DFT results

| formula | space group | case | method | volume at 300 K by SCPH in a learned potential [Å³ per atom] | vibrational entropy at 300 K by SCPH in a learned potential [J/(mol K)] | observed |
|---|---|---|---|---|---|---|
| cubic VFeO$_4$ | F$\bar{4}$3m | temperature: 300 | PET-OMat, anharmonic (SCPH), at 300 K, on a structure that the potential relaxed and DFT didn't | 23.86 | 133.2 | VFeO4 (Cmcm): volume = 11.86 Å³/atom (diffraction) |
| cubic AlSc | Pm$\bar{3}$m | temperature: 300 | PET-MAD, anharmonic (SCPH), at 300 K, on a structure that the potential relaxed and DFT didn't | 19.46 | 55.2 | - |
| NaIrSe2 | P-3m1 | temperature: 300 | PET-OMat, anharmonic (SCPH), at 300 K, on a structure that the potential relaxed and DFT didn't | 21.49 | 136.8 | - |
| tetragonal Nb$_5$Sr$_2$O$_9$ | P4/mmm | temperature: 300 | PET-MAD, anharmonic (SCPH), at 300 K, on a structure that the potential relaxed and DFT didn't | 13.10 | 368 | volume = 12.91 Å³/atom (293 K, diffraction) |
| triclinic MoCu$_2$O$_4$ | P$\bar{1}$ | temperature: 300 | PET-MAD, anharmonic (SCPH), at 300 K, on a structure that the potential relaxed and DFT didn't | 12.50 | 169.4 | - |
| Ti4Rh7Si6 | Im-3m | temperature: 300 | PET-MAD, anharmonic (SCPH), at 300 K, on a structure that the potential relaxed and DFT didn't | 14.18 | 464 | - |
| trigonal Cd$_3$Mg$_5$Ag$_2$I$_{12}$Br$_6$ | P321 | temperature: 300 | PET-OMAD, anharmonic (SCPH), at 300 K, on a structure that the potential relaxed and DFT didn't | 31.72 | 1330 | - |
| rhombohedral Tl$_4$Er$_3$ | R$\bar{3}$ | temperature: 300 | PET-OMat, anharmonic (SCPH), at 300 K, on a structure that the potential relaxed and DFT didn't | 27.36 | 384.3 | - |